With r2SCAN+rVV10, we obtain for BaGd2S4 (Pnma) (remark: without LO-TO splitting) a highest phonon wavenumber at q = 0 (without LO–TO splitting) of 325 cm-1.
With r2SCAN, we obtain for Er3CuSiS7 (P63) (remark: without LO-TO splitting) a highest phonon wavenumber at q = 0 (without LO–TO splitting) of 559 cm-1.
With PBEsol, we obtain for zircon-type CaCrO4 (remark: without LO-TO splitting) a highest phonon wavenumber at q = 0 (without LO–TO splitting) of 942 cm-1.
With PBEsol, we obtain for HgPbF6 (R-3) (remark: without LO-TO splitting) a highest phonon wavenumber at q = 0 (without LO–TO splitting) of 493 cm-1.
With r2SCAN, we obtain for Sr2CuO2Cl (R-3m) (remark: without LO-TO splitting) a highest phonon wavenumber at q = 0 (without LO–TO splitting) of 648 cm-1.
Calculations on SnSi4C5 (I-4) with PBEsol (remark: without LO-TO splitting) yield a highest phonon wavenumber at q = 0 (without LO–TO splitting) of 816 cm-1.
Calculations on Hf3Ti2In (Cmmm) (at 3 GPa) with r2SCAN (remark: without LO-TO splitting) yield a highest phonon wavenumber at q = 0 (without LO–TO splitting) of 236 cm-1.
Calculations on Hf3Te2Se (R32) with HSE06 (remark: without LO-TO splitting) yield a highest phonon wavenumber at q = 0 (without LO–TO splitting) of 203 cm-1.
Calculations on FrK2I2Br (Cm) with PBEsol (remark: without LO-TO splitting) yield a highest phonon wavenumber at q = 0 (without LO–TO splitting) of 132 cm-1.
Calculations on PbSiO4 (F-43m) with r2SCAN (remark: without LO-TO splitting) yield a highest phonon wavenumber at q = 0 (without LO–TO splitting) of 1055 cm-1.
With r2SCAN, we obtain for Mg3N2 (R-3c) (remark: without LO-TO splitting) a highest phonon wavenumber at q = 0 (without LO–TO splitting) of 565 cm-1.
With r2SCAN, we obtain for PNO (Cc) (-1.5% biaxial strain in the (001) plane) (remark: without LO-TO splitting) a highest phonon wavenumber at q = 0 (without LO–TO splitting) of 1315 cm-1.
With PBEsol, we obtain for CuNbO3 (C2/m) (-2% biaxial strain in the (001) plane) (remark: without LO-TO splitting) a highest phonon wavenumber at q = 0 (without LO–TO splitting) of 876 cm-1.
With PBEsol, we obtain for SrScNiAs2 (I-4m2) (remark: without LO-TO splitting) a highest phonon wavenumber at q = 0 (without LO–TO splitting) of 311 cm-1.
Calculations on ZnScRhO4 (Imma) with r2SCAN (remark: without LO-TO splitting) yield a highest phonon wavenumber at q = 0 (without LO–TO splitting) of 648 cm-1.
With SevenNet-l3i5 (machine-learned potential), we obtain for SiS2 (P6322) (remark: without LO-TO splitting) a highest phonon wavenumber at q = 0 (without LO–TO splitting) of 527 cm-1. Experimentally, SiS2 (bulk chain structure of edge-sharing tetrahedra, Ibam) has a highest zone-centre phonon of 630 cm⁻¹ (Raman).